AcPd2In3 (P6/mmm) | PBE | volume: 23.5 Å³ per atom
Nb2SC MAX phase | AM05 | volume: 13.5 Å³ per atom
sodium sulfate (Na2SO4) (I-42d) | PBE | volume: 14.6 Å³ per atom [experiment: Na2SO4 (Cmcm): volume = 12.57 Å³/atom (diffraction)]
LiBaAs (P-6m2) | PBEsol | volume: 26.5 Å³ per atom
TlTm2SCl5 (P-1) | PBE | volume: 30.1 Å³ per atom
LiMgF3 (R-3) | r²SCAN | volume: 10.1 Å³ per atom
B1 potassium bromide | PBE | volume: 37.6 Å³ per atom [experiment: volume = 35.69 Å³/atom (diffraction)]
TbPd2P2 (P4/nmm) | r²SCAN | volume: 17.0 Å³ per atom
rock salt lead sulfide, initially in the B1 phase | r2SCAN+SOC | volume: 26.4 Å³ per atom [experiment: volume = 26.06 Å³/atom (250 K, diffraction)]
MgZnO2 (R-3m), +1.5% biaxial strain in the (0001) plane | r2SCAN+D3(BJ) | volume: 9.6 Å³ per atom
YCuOS (Pmm2) | MACE-MPA-0 (machine-learned potential) | volume: 17.2 Å³ per atom
layered lithium cobalt oxide, +1.5% isotropic strain within the (0001) plane | PBEsol | volume: 8.0 Å³ per atom [experiment: unstrained LiCoO2 (R-3m): volume = 8.06 Å³/atom (diffraction)]
NaCl-type strontium oxide | rigid-ion Morse (force field) | volume: 17.0 Å³ per atom [experiment: volume = 17.01 Å³/atom (diffraction)]
Mn2Co4SnSb (R-3m) | LDA | volume: 12.5 Å³ per atom
Be4IBrF6 (Cm) | PBE | volume: 18.7 Å³ per atom
zirconium titanate (ZrTiO4) (Pnnm) | r2SCAN+rVV10 | volume: 12.8 Å³ per atom
NaNpGeO6 (P312) | r²SCAN | volume: 13.2 Å³ per atom
RbMgAs (P4/nmm) | r²SCAN | volume: 28.7 Å³ per atom
NaSrHg2 (Fm-3m) | r²SCAN | volume: 28.4 Å³ per atom
Hg4CdSe5 (I-4m2) | r2SCAN+rVV10 | volume: 28.9 Å³ per atom
Ir3Sn2S2 (R-3m) | PBE | volume: 18.5 Å³ per atom
B2 RhY | r²SCAN | volume: 19.9 Å³ per atom [experiment: volume = 19.77 Å³/atom (diffraction)]
ZnInGaTe4 (C2), -1.5% isotropic strain within the (001) plane | PET-OMat-S (machine-learned potential) | volume: 32.6 Å³ per atom
AgBiSbAs5P8 (Pnma) | r²SCAN | volume: 26.9 Å³ per atom
B2 PdCu (Pm-3m) | LDA | volume: 12.6 Å³ per atom [experiment: volume = 13.34 Å³/atom (diffraction)]
LaLuSi (I4/mmm) | r2SCAN+rVV10 | volume: 26.8 Å³ per atom
LiScZrO4 (Pnma) | r²SCAN | volume: 12.1 Å³ per atom
iron triantimonide (FeSb3) (R-3c) | PBE | volume: 23.2 Å³ per atom
antiperovskite CdCNi3 (Pm-3m) | PBE | volume: 11.6 Å³ per atom
Ti3Bi (Pm-3n) | r²SCAN | volume: 18.7 Å³ per atom
SrLu2ThO6 (P-3m1) | r²SCAN | volume: 14.3 Å³ per atom
Pb3AlF9 (R-3) | r2SCAN+rVV10 | volume: 14.5 Å³ per atom